DFT results

We ran DFT-PBEsol on alpha-ThSi2-type LaSi2 in I41/amd and found that its unit cell dimension a is 4.278 Å, its c lattice constant is 13.79 Å, its ρ is 5.135 g cm⁻³ and its average distance from each atom to its closest neighbor is 2.604 Å. Measurements on it find a = 4.31 Å and a density of 4.95 g/cm³ (ThSi2 type, X-ray density). When AcSbTe2 in Amm2 is calculated with r²SCAN, for the best-conducting or the mean polarisation, the first plasmon energy E$_p$ (best-conducting or mean polarisation) is 14.71 eV. When BaCu$_4$As$_2$ in Cmmm, No. 65 is calculated with r²SCAN+rVV10, the ρ is 7.08 g cm⁻³, the decomposition energy ΔE$_d$ (compound minus competing phases) is 22 meV atom⁻¹, the cohesive energy is 3.98 eV/atom and the Fermi-level density of states is 0.39 per eV per atom. We ran DFT-r2SCAN on TiNb$_3$S$_6$ in P6$_3$22, No. 182 and found that its formation energy from the elements is -1.47 eV/atom. When Mg$_{11}$Cu$_8$Sn$_5$Sb$_6$ in C2, No. 5 (wavelength: 555, thickness: 10) is calculated with r²SCAN, from the optical spectrum, the ω$_p$,intra is 3.20 eV. We ran DFT-PBE on anti-CdI2-type ditantalum carbide (at 5 GPa) and found that its cell volume per atom is 13.7 Å^3/atom. In experiments on Ta2C (P-3m1) at ambient pressure, the volume is 13.77 Å³/atom (293 K, diffraction). When Ti$_3$Co$_4$Si$_4$ in Immm, No. 71 is calculated with DFT-PBE, the cell volume per atom is 12.9 Å^3/atom. We ran DFT-r2SCAN on LuCu$_2$Se$_2$I in R3m, No. 160 and found that its electron effective mass m* is 0.65 m0. When CaAuSb in P6$_3$/mmc, No. 194 is calculated with r²SCAN+rVV10, the formation energy from the elements is -0.90 eV/atom. When Sc3AlN4 in I4/mmm (-0.5% biaxial strain in the (001) plane) is calculated with DFT-PBEsol, the lowest optical phonon frequency at Γ (imaginary shown as negative) is 126.5 cm⁻¹. We ran DFT-r2SCAN on GdLuPd$_2$ in Fm$\bar{3}$m, No. 225 and found that its ρ is 10.79 g cm⁻³, its decomposition energy ΔE$_d$ (compound minus competing phases) is 38 meV atom⁻¹, its cohesive energy is 5.00 eV/atom and its Fermi-level density of states is 0.55 per eV per atom. We ran r²SCAN+rVV10 on Cs$_2$TlBiCl$_6$ in R$\bar{3}$, No. 148 and found that its cell volume per atom is 35.2 Å^3/atom. When scandium orthoaluminate in R3c, No. 161 (ε$_{biax}$ = +3% in the (0001) plane, all other strains zero) is calculated with DFT-PBEsol, the average distance from each atom to its closest neighbor is 1.956 Å, the shortest Al–neighbor distance in the first coordination shell is 1.919 Å and the maximum distance from Al to its first-shell neighbors is 2.014 Å. We ran DFT-r2SCAN on K$_2$PtH$_2$F$_2$ in I4/mmm, No. 139 and found that its ρ is 5.29 g cm⁻³, its decomposition energy ΔE$_d$ (compound minus competing phases) is 243 meV atom⁻¹, its cohesive energy is 3.42 eV/atom and its Fermi-level density of states is 0.11 per eV per atom. We ran DFT-PBEsol on RaBa$_3$N in Cmcm, No. 63 and found that its cell volume per atom is 49.1 Å^3/atom. When zinc aluminate spinel (+1.6% axial strain in the [001] direction) is calculated with DFT-PBEsol, the strain energy E$_s$ is 1.251 meV atom⁻¹ and the σ (uniaxial, tension positive) is 2.878 GPa.